DFT results

compound; symmetry; system; lab value; method; remark; result
Cu6As; R-3m; -; -; DFT (r2SCAN); -; calculated band gap 0.00 eV
Ni2SbZr5; I4/mcm; -; -; DFT (r2SCAN); -; "mean Bader basin volume (Zr) 17.4 Å³; mean Bader basin volume (Ni) 20.3 Å³; mean Bader basin volume (Sb) 32.1 Å³"
Cu3TaTe2S2; Cmm2; at 300 K; -; DFT (r2SCAN); -; "frequency below which heat is carried in 100 nm grains (50%) 44 cm-1; frequency below which heat is carried in 100 nm grains (90%) 68 cm-1"
ORb4Te; Cmcm; -; -; r2SCAN+rVV10; -; mean electron effective mass 0.32 m_e
CuMgPdSi; F-43m; -; -; DFT (r2SCAN); -; formation energy -0.33 eV/atom
B2CaO6Zn2; P-3; -; -; r2SCAN+rVV10; elastically unstable; "elastic constant (C11) 214 GPa; elastic constant (C12) 93.2 GPa; elastic constant (C13) 31.6 GPa; elastic constant (C33) 57.8 GPa; elastic constant (C44) -26.5 GPa; elastic constant (C14) -10.3 GPa"
rock-salt InSb; Fm-3m; -; InSb (F-43m): volume = 33.98 Å³/atom (diffraction); r2SCAN+rVV10; -; volume 27.7 Å³/atom
Cu3Nb2O8; P-1; Ru substituting for Cu (site 1 of 2), 1/6 substitution; -; r2SCAN+D3(BJ); not the ground state; "net spin moment of the cell 5 μB; largest spin moment on one atom 1.102 μB"
Ag9Ba3Ga2; Immm; -; -; DFT (r2SCAN); -; states at the Fermi level 0.48 per eV per atom
BaNi2In9; P6/mmm; -; -; DFT (r2SCAN); -; "quadrupole coupling size (Ni) 3.41 MHz; highest NQR line (Ni) 1.70 MHz"
BaRh2Sn2; P4/nmm; -; -; DFT (r2SCAN); -; "mean Bader basin volume (Ba) 25.1 Å³; mean Bader basin volume (Rh) 23.4 Å³; mean Bader basin volume (Sn) 22.4 Å³"
AlAs(001) covered by Na; -; -; -; DFT (r2SCAN); -; interface energy -0.235 J/m²